{"formula": "AuCu3Sr2", "sg": "Fmmm", "xc": "r²SCAN", "states at Fermi level with spin-orbit coupling [per eV per atom]": 0.34}
{"formula": "ULi5Se5", "sg": "C2/m", "xc": "r²SCAN", "theoretical least direct gap [eV]": 1.35, "theoretical band gap with spin-orbit coupling [eV]": 1.05}
{"formula": "SrMnHf2N4", "sg": "Cmcm", "xc": "r²SCAN", "volume [Å³/atom]": 13.1}
{"formula": "Cu2Rb2Si8O19", "sg": "P2_1/m", "xc": "r²SCAN+U", "volume [Å³/atom]": 15.3, "measured": "volume = 15.23 Å³/atom (diffraction)"}
{"formula": "Fe3Al9Si", "sg": "P63/mmc", "xc": "r²SCAN", "states at the Fermi level per eV per atom of its element (Fe 3d)": 0.93, "states at the Fermi level per eV per atom of its element (Al 3p)": 0.16, "states at the Fermi level per eV per atom of its element (Si 3p)": 0.15}
{"formula": "Dy3AgGeS7", "sg": "P63", "case": "Zr on Dy's site", "xc": "r²SCAN with HSE06 band edges", "unpaired electrons outside 4f shells (charge +1)": 0.00, "unpaired electrons outside 4f shells (charge 0)": 1, "unpaired electrons outside 4f shells (charge -1)": 0.00, "unpaired electrons outside 4f shells (charge -3)": 0.00}
{"formula": "Al4Au3Sr2Si", "sg": "P-4m2", "xc": "r²SCAN", "formation energy [eV/atom]": -0.60}
{"formula": "Al4MnZnSe8", "sg": "P-4", "case": "(001) slab, top layer half a plane of Al, then 2 Se and MnAl, from the bulk band edges", "xc": "HSE", "surface electron affinity [eV]": 4.42}
{"formula": "TaMn3Ni12", "sg": "P4/mmm", "xc": "r²SCAN", "mean Bader basin volume (Ta) [Å³]": 12.2, "mean Bader basin volume (Mn) [Å³]": 10.2, "mean Bader basin volume (Ni) [Å³]": 11.7}
{"formula": "w-BN", "sg": "P6_3mc", "case": "at 300 K", "xc": "r²SCAN", "frequency below which heat is carried in 100 nm grains (50%) [cm-1]": 512, "frequency below which heat is carried in 100 nm grains (90%) [cm-1]": 755}
{"formula": "cinnabar (HgS)", "sg": "P3_221", "case": "Ag(Hg)", "xc": "r²SCAN+rVV10 with HSE06 band edges", "unpaired electrons (charge +3)": 0.00, "unpaired electrons (charge +1)": 0.00, "unpaired electrons (charge 0)": 1, "unpaired electrons (charge -1)": 0.00}
{"formula": "Bi2Pd7Se2", "sg": "C2/m", "xc": "r²SCAN", "unscreened plasma energy of free electrons [eV]": 3.66, "least unscreened plasma energy over polarisations [eV]": 3.08, "lowest plasmon [eV]": 11.03, "plasmonic quality −ε1/ε2 at 633 nm": 0.01, "sunlight absorbed by an opaque piece [%]": 43, "daylight through a 10 nm film [%]": 25}
{"formula": "ZnCd3S4", "sg": "P-43m", "case": "(110) slab, top layer CdZnS2, then S, from the bulk band edges", "xc": "r²SCAN", "surface electron affinity [eV]": 4.62}
{"formula": "Hf6In2N", "sg": "Fm-3m", "xc": "r²SCAN", "absorption of a small sphere in water (400 to 700 nm) [μm²/μm³]": 15, "absorption of a small sphere in water (700 to 1350 nm) [μm²/μm³]": 5.1}
{"formula": "rhombohedral Bi", "sg": "R-3m", "xc": "r²SCAN+SOC", "remark": "The undoped crystal's own electrons and holes change the coefficient by 10 μV/K or more up to 10¹⁹ per cm³ at 300 K, up to 10²⁰ at 600 K and up to 10²⁰ at 900 K, and the second set's often at heavier doping and lower temperature too. Those values, of which some even have their sign reversed, hang on the overlap, and on giving electrons and holes the same relaxation time. r2SCAN can close a real gap. HSE06 gives these bands no gap", "undoped conductivity over relaxation time (a, 300 K) [×10¹⁸ per Ω m s]": 5.1, "undoped conductivity over relaxation time (a, 600 K) [×10¹⁸ per Ω m s]": 12, "undoped conductivity over relaxation time (a, 900 K) [×10¹⁸ per Ω m s]": 23, "undoped conductivity over relaxation time (c, 300 K) [×10¹⁸ per Ω m s]": 3.8, "undoped conductivity over relaxation time (c, 600 K) [×10¹⁸ per Ω m s]": 8.4, "undoped conductivity over relaxation time (c, 900 K) [×10¹⁸ per Ω m s]": 15}
{"formula": "orthorhombic ZnSiN2", "sg": "Pna21", "case": "interstitial Cl", "xc": "r²SCAN, against HSE06's band edges", "defect's donor level, below the conduction-band bottom [eV]": 1.52, "defect's acceptor level, above the valence-band top [eV]": 3.34, "defect's deepest level, from the nearer band edge [eV]": 1.52}